DFT results

| Crystal | Space group | Case | Method | Result | experiment |
|---|---|---|---|---|---|
| alpha-rhombohedral B | - | under biaxial strain of -1.6% in the (10-10) plane | PET-OMAD-S (machine-learned potential) | volume 7 Å³/atom | unstrained B (R-3m): volume 7.32 Å³/atom (diffraction) |
| NbSe2Br2 | C2/m | - | r2SCAN+D4 | density ρ 5.20 g cm⁻³; E_hull (compound itself excluded from the hull) -15 meV/atom | - |
| W2BiAgO8 | I-4 | - | r²SCAN | enthalpy of formation -1.9 eV per atom | - |
| NbCoO4 | C2/m | - | PET-OMAD, quasi-harmonic to first order (on a structure that the potential relaxed and DFT didn't) | average linear thermal expansion coefficient at 300 K (machine-learning potential) 3.6 10⁻⁶/K; MLIP-predicted mean CLTE, 300 K to 1000 K 5.1 10⁻⁶/K; average Grüneisen parameter at 300 K from a machine-learning potential 0.78 | - |
| LiGaB2O5 | Pna21 | - | DD-r2SCANH with spin-orbit coupling | theoretical band gap 9.2 eV | - |
| Pb | Fm-3m | - | LAK | theoretical band gap 0.0 eV | band gap 0 eV (a metal, no gap) |
| VThO4 | P4/nmm | - | r2SCAN+U | magnetic moment per atom 0.0 μB per atom | - |
| rock-salt CaTe | Fm-3m | -1% biaxial strain in the (111) plane | GW (G₀W₀@PBE) | theoretical band gap 2.7 eV | unstrained CaTe (Fm-3m): optical gap 4.1 eV |